Computed values

Calculations on a sheet of LiC12 (P6/mmm) (2 layers) with rev-vdW-DF2 yield a cleavage energy Ecl of 0.46 J/m².
With r2SCAN, we obtain for AuNi5Zn4 (P4/mmm, tetragonal) (remark: elastically unstable) a D_calc of 10.4 g/cm^3.
With r2SCAN, we obtain for C16 Al2Cu a volume of 14.4 A^3/atom. Experimentally, it has a volume of 14.96 Å³/atom (diffraction).
With r2SCAN, we obtain for La8Cr3TiRu4O24 (P-1) a magnetic moment per atom of 0.15 μ_B/atom.
With r2SCAN, we obtain for K3O4Pt2 (Cmcm, orthorhombic) a mean net atomic charge of K from Bader analysis of 0.84 e, a mean net atomic charge of Pt from Bader analysis of 0.82 e and a mean net atomic charge of O from Bader analysis of -1.04 e.
Calculations on MnZrSe3 (C2/m) with r2SCAN yield a one-dimensional rms displacement of Mn atoms at 0 K of 0.056 Å, a one-dimensional rms displacement of Zr atoms at 0 K of 0.044 Å and a one-dimensional rms displacement of Se atoms at 0 K of 0.046 Å.
Calculations on the (111) surface of Zr3Hg (Pm-3n) with r2SCAN yield a surface energy per unit area of 1.84 J/m².
With r2SCAN+rVV10, we obtain for Au2BaGeS4 (I222, orthorhombic) a heat of formation of -0.86 eV per atom.
Calculations on BaBr6Na4 (Cmcm, orthorhombic) with r2SCAN+rVV10 yield a mean net atomic charge of Na from Bader analysis of 0.87 e, a mean net atomic charge of Ba from Bader analysis of 1.56 e and a mean net atomic charge of Br from Bader analysis of -0.84 e.
With TASK, we obtain for CrLi2NaO4 (I-42m, tetragonal) (under an applied pressure of 7.5 GPa) an average DOS within approximately ±0.2 eV of the Fermi level of 0.503 states/eV per atom, a DOS spin polarization near EF of 100 % and a largest atomic spin magnetic moment of 1.112 μB.
Calculations on Al4MgTe7 (P21, monoclinic) with HSEsol yield a calculated minimum vertical gap between the valence and conduction bands of 2.09 eV, a calculated band gap with SOC of 1.66 eV, a D_calc of 4.65 g/cm^3 and an E_hull (compound itself excluded from the hull) of 58 meV per atom.
With GFN1-xTB (tight binding), we obtain for CuPt8 (I4/mmm, tetragonal) a minimum optical phonon frequency ω_min at the Γ point (imaginary modes negative) of 68.17 1/cm.